MnSnO4 in P-421m
functional: a Pourbaix diagram (r2SCAN+U, with tabulated energies of ions and oxides)
largest share of its atoms other than O and H that dissolve or leave as gas at pH 0 from 1.23 to 1.8 V: 50 %
volume of the solids with oxygen that it turns into where it is least stable at pH 0 from 1.23 to 1.8 V, over its own: 0.6
largest driving force to decompose in water at pH 0 from 1.23 to 1.8 V: 0.16 eV per atom